Calculated properties

NbZn7 (Fm-3m); r2SCAN; average net Bader charge per Nb atom 0.71 e; average net Bader charge per Zn atom -0.10 e
CoCu2Al7 (P4/mnc); r2SCAN (remark: metallic, and in good metals electrons carry most of the heat); Pugh's ratio B/G 1.69; longitudinal sound velocity v_L 7.14 km/s; S-wave velocity V_S 4.11 km/s; average sound velocity 4.56 km/s; θ_D 560 K; amorphous limit of the lattice thermal conductivity 1.5 W/m-K
Lu2ReAl3(10-10) surface (P63/mmc); r2SCAN; surface formation energy 1.49 J/m^2
Sc4CS3 (I4/mmm); r2SCAN; ΔH_f -1.84 eV/atom
delafossite LaCuO2 (R-3m), N on O's site; r2SCAN with HSE06 band edges; ZPL energy for electron capture by the 0 charge state 2.16 eV
SrGe2B2O8 (Pnma); r2SCAN + SOC; valence-band spin-splitting energy 0.00 meV; spin-splitting parameter α of the valence band 0.00 eV Å; spin-splitting energy ΔE (CB) 0.00 meV; CB spin-splitting coefficient α 0.00 eV Å
monoclinic UMo5O16; r2SCAN+U; average volume per atom 13.3 Å3/atom; vs measured: volume 13.36 Å³/atom (293 K, diffraction)
Cs2TaBr5Cl (I4mm); r2SCAN+rVV10; average volume per atom 33.5 Å3/atom